Calculated properties

Crystal & Symmetry & Theory & Remark & Result & expt. \\
\hline
TiV3Sb2(PO4)6 & P1 & r2SCAN+U & - & ΔE$_{hull}$ 62 meV/atom; mass density 3.54 g cm⁻³; formation enthalpy with spin-orbit coupling -2.416 eV atom⁻¹ & - \\
cubic AuCa$_{3}$N & Pm-3m, no. 221 & DFT-r2SCAN & - & formation energy from the elements -0.84 eV atom⁻¹ & - \\
orthorhombic ZnLi$_{2}$GeO$_{4}$ & Pmn2$_{1}$, no. 31 & DFT-r2SCAN & - & spontaneous polarisation 90.7 μC/cm²; ferroelectric switching barrier (upper bound) 91.7 meV/atom; potential-well depth of the polar phase (upper limit) 91.7 meV/atom; upper bound on the ideal switching field 37.2 MV/cm; nonpolar reference energy per atom above the polar state 91.7 meV/atom & - \\
HoB4 & P4/mbm & DFT-r2SCAN & - & plasma energy 3.40 eV; rms electron group velocity at E$_{F}$ 6.83 ×10⁵ m/s; resistivity–mean free path product (ρλ) 30.7 ×10⁻¹⁶ Ω m²; lowest plasma frequency ω$_{p}$ 2.97 eV; ω$_{p}$,max 4.12 eV; product of resistivity and electron mean free path along the most favourable axis 21.0 ×10⁻¹⁶ Ω m² & - \\
monoclinic Pt$_{3}$Ru$_{5}$ & C2/m, no. 12 & DFT-r2SCAN & - & mean nearest-neighbour (NN) distance of platinum for a coordination number of 12 2.720 Å & - \\
tetragonal HfLuH$_{4}$ & P4/mmm, no. 123 & DFT-r2SCAN & - & electronic density of states N(E$_{F}$) with SO coupling 0.12 per eV per atom; cohesive energy including spin-orbit coupling 3.92 eV atom⁻¹ & - \\
orthorhombic Ga$_{2}$NiHf & Cmcm, no. 63 & DFT-r2SCAN & - & elastic constant C$_{11}$ 258 GPa; elastic constant C$_{12}$ 72.9 GPa; elastic constant C$_{13}$ 142 GPa; elastic constant C$_{22}$ 277 GPa; elastic constant C$_{23}$ 88.6 GPa; elastic constant C$_{33}$ 222 GPa & - \\
tetragonal Cd$_{2}$SeS & P-4m2, no. 115 & r2SCAN and r2SCAN+rVV10 & - & ordinary refractive index 2.452; refractive index n$_{c}$ (E ∥ c) 2.447 & Cd2SeS (alloy, P63mc): refractive index 2.35 (film, transmission) \\
orthorhombic GaFe$_{3}$O$_{6}$ & Pna2$_{1}$, no. 33 & DFT-HSE06 & - & calculated lowest direct bandgap 3.45 eV; mass density 5.25 g cm⁻³; energy relative to the most stable decomposition products 11 meV/atom & - \\
orthorhombic inverse perovskite Sr$_{3}$SiO & - & r2SCAN+rVV10, averaged at 300 K & - & average hole effective mass 0.26 m₀ & - \\
tetragonal Ca$_{4}$LiNaSb$_{2}$O$_{2}$ & P4/mmm, no. 123 & DFT-HSE06 & - & minimum vertical separation between the two lowest conduction bands near the CBM (HSE06, up to 5 eV) 1.25 eV; average effective mass of the heavier carrier (HSE06) 0.21 m₀ & - \\
BaCaTi2O6 & Amm2 & DFT-r2SCAN & - & shear modulus G 59 GPa; E-modulus 148 GPa & - \\
orthorhombic Ga$_{3}$Ba$_{4}$Ge & Pmm2, no. 25 & DFT-r2SCAN & metallic, and in good metals electrons carry most of the heat & Pugh's ratio B/G 1.61; speed of longitudinal sound waves 3.04 km/s; transverse sound velocity 1.77 km/s; Debye sound velocity v$_{D}$ 1.96 km/s; Debye temperature 178 K; minimum lattice thermal conductivity 0.34 W/m-K & - \\
monoclinic SnHgPb$_{2}$Se$_{4}$ & P2/m, no. 10 & DFT-r2SCAN & without LO-TO splitting & top zone-centre optical mode 148 1/cm & - \\
trigonal Ta$_{2}$FeS$_{4}$ & P-3m1, no. 164 & r2SCAN+rVV10 & - & net magnetization 0.00 μ_B/atom & - \\
orthorhombic Co$_{5}$Fe$_{6}$WY & Imm2, no. 44 & DFT-r2SCAN & - & Y 4d PDOS at E$_{F}$ (states/eV/Y atom) 0.23; W 5d PDOS at E$_{F}$ (states/eV/W atom) 0.91; Fe 3d PDOS at E$_{F}$ (states/eV/Fe atom) 0.43; Co 3d PDOS at E$_{F}$ (states/eV/Co atom) 0.76 & - \\